Calculated properties

With DFT (PBEsol), we obtain for Na2Te in Fm-3m (at 2 GPa) a bulk modulus of 28 GPa.
Calculations on NaF in I41md with r2SCAN+rVV10 yield a bulk modulus of 55 GPa. Experimentally, NaF (rock salt, Fm-3m) has a bulk modulus of 48.3 GPa (single crystal, 298 K, adiabatic, from single-crystal elastic constants, ultrasonic pulse).
With PET-OMAD-S (machine-learned potential), we obtain for Sc4SeS3 in Pm-3m a bulk modulus of 104 GPa.
With r2SCAN meta-GGA, we obtain for AcNiSn2 in Cmcm a bulk modulus of 78 GPa.
With DFT (PBEsol), we obtain for TiNbCN in Pmm2 a bulk modulus of 270 GPa.
Calculations on Nb2CAs MAX phase with PET-OMAD-S (machine-learned potential) yield a bulk modulus of 205 GPa. Experimentally, it has a bulk modulus of 224 GPa (295 K, synchrotron X-ray diffraction in a diamond anvil cell to 41 GPa).
With DFT (PBE), we obtain for TaSi in Fm-3m a bulk modulus of 162 GPa.
Calculations on RhCuSbAs in P3m1 with PET-OMat-S (machine-learned potential) yield a bulk modulus of 102 GPa.